{"formula": "half-Heusler TaPtGa", "case": "holes", "xc": "HSE06 + spin-orbit coupling", "thermopower at 900 K for a doping level of 1e+18 cm⁻³ [uV/K]": 747, "thermopower at 900 K for a doping level of 1e+19 cm⁻³ [uV/K]": 550, "thermopower at 900 K for a doping level of 1e+20 cm⁻³ [uV/K]": 354, "thermopower at 900 K for a doping level of 1e+21 cm⁻³ [uV/K]": 178}
{"formula": "orthorhombic CuAu₅Zn₆", "sg": "#71", "xc": "r2SCAN", "electric field gradient Vzz at Cu [×10²¹ V/m²]": 0.83, "EFG asymmetry parameter η at the Cu site": 0.30, "magnitude of e²qQ/h at the Cu site [MHz]": 4.43, "highest zero-field quadrupole resonance frequency of the Cu nuclei [MHz]": 2.25}
{"formula": "Ta10Nb", "sg": "C2/m", "xc": "r2SCAN", "K0 [GPa]": 200}
{"formula": "monoclinic NbMo₄", "sg": "#12", "xc": "r2SCAN", "shear elastic modulus [GPa]": 112, "elastic modulus [GPa]": 292, "ν": 0.31, "density ρ [g/cc]": 9.87, "B [GPa]": 253, "elastic anisotropy (universal index)": 0.36}
{"formula": "Ba2Ag3AuZn4", "sg": "P-4m2", "xc": "r2SCAN", "shear elastic modulus [GPa]": 14.2, "elastic modulus [GPa]": 39.2, "ν": 0.38, "density ρ [g/cc]": 7.60, "B [GPa]": 54.3, "elastic anisotropy (universal index)": 3.1}
{"formula": "V4O7", "sg": "P-1", "xc": "HSE06", "computed bandgap [eV]": 2.1, "measured": "band gap 0.15 eV"}
{"formula": "tetragonal SrMg₂Si₂", "sg": "#139", "xc": "r2SCAN", "K0 [GPa]": 56}
{"formula": "orthorhombic NbMoRuPt", "sg": "#47", "xc": "PET-MAD-S 1.6 (machine-learned potential)", "remark": "without LO-TO splitting", "highest optical phonon frequency at Γ [cm⁻¹]": 221}
{"formula": "Rb2Sr2US6", "sg": "C2/m", "xc": "r2SCAN+rVV10", "average Bader volume of Rb [Å^3]": 29.1, "average Bader volume of Sr [Å^3]": 19.1, "average Bader volume of U [Å^3]": 17.4, "average Bader volume of S [Å^3]": 35.6}
{"formula": "tetragonal ZrRuIrSn", "sg": "#119", "xc": "r2SCAN", "shear elastic modulus [GPa]": 96.7, "elastic modulus [GPa]": 252, "ν": 0.30, "density ρ [g/cc]": 12.3, "B [GPa]": 211, "elastic anisotropy (universal index)": 0.28}
{"formula": "tetragonal CaSc₂Au₃", "sg": "#123", "case": "keeping the CaY₂Au₃ lattice", "xc": "PBEsol", "remark": "doubtful: a control may not isolate what it is meant to, or may not be quite as described", "isotropically averaged Drude plasma energy [eV]": 4.353, "free-carrier plasma energy in the c direction [eV]": 2.880, "direction-averaged resistivity scaling figure of merit (ρ0λ) [10⁻¹⁶ Ω m²]": 13.53, "product of resistivity and electron mean free path along the c direction [10⁻¹⁶ Ω m²]": 22.82}
{"formula": "rhombohedral Sc₂InTe", "sg": "#160", "xc": "HSE06", "remark": "without LO-TO splitting", "highest optical phonon frequency at Γ [cm⁻¹]": 237}
{"formula": "AgAu5Al4", "sg": "Immm", "xc": "r2SCAN", "average volume per atom [Å3/atom]": 18}
{"formula": "SrHgI2", "sg": "R-3m", "xc": "r2SCAN+rVV10", "electron effective mass [m_0]": 0.88}
{"formula": "orthorhombic BaMg₂SeS₂", "sg": "#71", "case": "under uniaxial strain of -3% in the [001] direction", "xc": "r2SCAN", "computed bandgap [eV]": 2.2}
{"formula": "α-SrSiO₃", "sg": "#15", "case": "(001) plane strained biaxially by +1.2%", "xc": "PBEsol", "lowest ω_opt(Γ) (< 0 if imaginary) [cm⁻¹]": 83.08, "average high-frequency dielectric constant": 2.798, "directionally averaged long-wavelength refractive index": 1.673, "measured": "unstrained SrSiO3 (C2/c): refractive index 1.637 (at 589 nm, greatest principal value, immersion method)"}